Simulation summary

compound, space group, system, method, remark, result, observed
La₂CuGa₇, "P4̄m2, #115", -, DFT (r2SCAN), -, energy above hull 16 meV/atom; cohesive energy 3.74 eV/atom; states at Fermi level 0.18 per eV per atom; unenhanced Sommerfeld coefficient 4.2 mJ/(mol K²); density 7.01 g/cm³, -
Ba₂Rh₃AgBi₄, "P4̄m2, #115", -, r2SCAN+rVV10, -, energy above hull 60 meV/atom; cohesive energy 4.02 eV/atom; states at Fermi level 0.63 per eV per atom; unenhanced Sommerfeld coefficient 15.0 mJ/(mol K²); density 9.94 g/cm³; formation energy with spin-orbit coupling -0.450 eV/atom, -
CaMg₂Cu₉, "R3̄m, #166", -, DFT (r2SCAN), -, energy above hull 0.0 meV/atom; cohesive energy 3.50 eV/atom; states at Fermi level 0.30 per eV per atom; unenhanced Sommerfeld coefficient 8.4 mJ/(mol K²); density 6.37 g/cm³, -
LaCuSn₃, "Cmmm, #65", -, DFT (r2SCAN), -, energy above hull 14 meV/atom; cohesive energy 3.99 eV/atom; states at Fermi level 0.34 per eV per atom; unenhanced Sommerfeld coefficient 4.05 mJ/(mol K²); density 7.31 g/cm³; formation energy with spin-orbit coupling -0.469 eV/atom, -
YMg₇Ag₅, "Imm2, #44", -, DFT (r2SCAN), -, energy above hull 36 meV/atom; cohesive energy 2.51 eV/atom; states at Fermi level 0.48 per eV per atom; unenhanced Sommerfeld coefficient 14.7 mJ/(mol K²); density 5.05 g/cm³, -
AlB₁₂C₂, "Cm, #8", -, DFT (r2SCAN), -, vibrational entropy (50 K) 0 J/(mol K); vibrational entropy (100 K) 8 J/(mol K); vibrational entropy (200 K) 40 J/(mol K); vibrational entropy (298 K) 92 J/(mol K); vibrational entropy (600 K) 258 J/(mol K); vibrational entropy (1000 K) 422 J/(mol K), -
L10 VPt, -, -, DFT-PBEsol, -, lowest optical phonon at the zone centre (negative if imaginary) 175.5 cm⁻¹; mean linear thermal expansion coefficient at 300 K 7.814 10⁻⁶/K; thermal expansion coefficient across the c axis at 300 K 7.020 10⁻⁶/K; thermal expansion coefficient along the c axis at 300 K 9.403 10⁻⁶/K; mean Grüneisen parameter at 300 K 2.214; heat capacity at constant pressure at 300 K 48.40 J/(mol K), -
Ba₅Mg₄Si₄, "I4/m, #87", -, DFT (r2SCAN), -, energy above hull 85 meV/atom; cohesive energy 3.10 eV/atom; states at Fermi level 0.41 per eV per atom; unenhanced Sommerfeld coefficient 12.6 mJ/(mol K²); density 3.79 g/cm³, -
Sr₃Pt₂Sn₃, "Cmcm, #63", -, DFT (r2SCAN), -, energy above hull 25 meV/atom; cohesive energy 4.19 eV/atom; states at Fermi level 0.62 per eV per atom; unenhanced Sommerfeld coefficient 11.68 mJ/(mol K²); density 7.67 g/cm³; formation energy with spin-orbit coupling -0.860 eV/atom, -
Ba₈Pt₃Au, "R3̄m, #166", -, r2SCAN+rVV10, -, energy above hull 7 meV/atom; cohesive energy 3.96 eV/atom; states at Fermi level 0.69 per eV per atom; unenhanced Sommerfeld coefficient 19.4 mJ/(mol K²); density 5.73 g/cm³; formation energy with spin-orbit coupling -0.595 eV/atom, -
amorphous Si60B40 at 1.956 g/cm³, -, -, r2SCAN+rVV10, a learned potential made the glass, vibrational entropy at 300 K 2.02 k_B per atom; zero-point energy 75.5 meV/atom, -
Ti6InPb, Pm-3, -, DFT-PBEsol, -, lowest optical phonon at the zone centre (negative if imaginary) 83.43 cm⁻¹; mean linear thermal expansion coefficient at 300 K 10.11 10⁻⁶/K; mean Grüneisen parameter at 300 K 1.555; heat capacity at constant pressure at 300 K 198.56 J/(mol K); entropy at 298.15 K 265.84 J/(mol K), -
Mg₆Au₅Sn, "Immm, #71", -, DFT (r2SCAN), -, energy above hull 46 meV/atom; cohesive energy 3.06 eV/atom; states at Fermi level 0.26 per eV per atom; unenhanced Sommerfeld coefficient 7.3 mJ/(mol K²); density 9.44 g/cm³; formation energy with spin-orbit coupling -0.513 eV/atom, -
CaAg6Ga6, Immm, -, DFT (r2SCAN), -, energy above hull 80 meV/atom; cohesive energy 2.89 eV/atom; states at Fermi level 0.30 per eV per atom; unenhanced Sommerfeld coefficient 9.1 mJ/(mol K²); density 7.93 g/cm³, -
HNiTe₂, "Pmn2₁, #31", -, PBEsol+DMFT, -, electronic heat capacity coefficient γ 3.168 mJ/(mol K²), -
Tl3Sc2PaS6, C2/m, -, r2SCAN+rVV10, -, energy above hull 63 meV/atom; cohesive energy 4.89 eV/atom; states at Fermi level 0.36 per eV per atom; unenhanced Sommerfeld coefficient 10.2 mJ/(mol K²); density 6.27 g/cm³; formation energy with spin-orbit coupling -1.465 eV/atom, -
Pd₉Zn₂In, "P4/mmm, #123", -, DFT (r2SCAN), -, energy above hull 50 meV/atom; cohesive energy 3.88 eV/atom; states at Fermi level 0.93 per eV per atom; unenhanced Sommerfeld coefficient 26.3 mJ/(mol K²); density 11.09 g/cm³, -
Nb, Fd-3m, -, PBEsol+DMFT, -, electronic heat capacity coefficient γ 2.439 mJ/(mol K²), "Nb (cubic, Im-3m): Sommerfeld coefficient 7.5 mJ/(mol K²)"
SrZn₂P₂, "P3̄m1, #164", -, PET-OMAD-S (machine-learned potential), -, lowest optical phonon at the zone centre (negative if imaginary) 86.93 cm⁻¹; mean linear thermal expansion coefficient at 300 K 11.66 10⁻⁶/K; thermal expansion coefficient across the c axis at 300 K 16.50 10⁻⁶/K; thermal expansion coefficient along the c axis at 300 K 1.988 10⁻⁶/K; mean Grüneisen parameter at 300 K 1.236; heat capacity at constant pressure at 300 K 117.05 J/(mol K), -
K2SrNi(NO2)6, Fm-3, -, r2SCAN+U, -, isochoric heat capacity (50 K) 112 J/(mol K); isochoric heat capacity (100 K) 233 J/(mol K); isochoric heat capacity (200 K) 339 J/(mol K); isochoric heat capacity (298 K) 385 J/(mol K); isochoric heat capacity (600 K) 469 J/(mol K); isochoric heat capacity (1000 K) 513 J/(mol K), -
Ti₆Ga₂C, "Fm3̄m, #225", -, PBEsol+DMFT, -, electronic heat capacity coefficient γ 69.696 mJ/(mol K²), -
Zr₅Sn₃, "P6₃/mcm, #193", -, "Eliashberg theory (on r2SCAN's linear response, with PBEsol's spin-orbit correction)", -, "Sommerfeld coefficient γ in r2SCAN, with any correction for spin-orbit coupling 10.53 mJ/(mol K²); superconducting temperature by anisotropic Eliashberg theory in r2SCAN, with any correction for spin-orbit coupling 0.0 K; electron-phonon coupling λ 0.28; superconducting temperature by isotropic Eliashberg theory in r2SCAN, with any correction for spin-orbit coupling 0.0 K; product of λ and the phonons' mean square energy in r2SCAN, with any correction for spin-orbit coupling 75 meV²; logarithmic mean energy of the phonons that couple 14.1 meV", "Sommerfeld coefficient 14 mJ/(mol K²) (from the heat capacity, on a polycrystal)"
BaSrAgCuO4, Pmmm, +1.2% shear strain between [100] and [001], PBEsol+DMFT, -, electronic heat capacity coefficient γ 2.216 mJ/(mol K²), -
YMg₂Ga₂, "I4/mmm, #139", -, DFT (r2SCAN), -, energy above hull 15 meV/atom; cohesive energy 3.09 eV/atom; states at Fermi level 0.31 per eV per atom; unenhanced Sommerfeld coefficient 3.65 mJ/(mol K²); density 4.35 g/cm³, -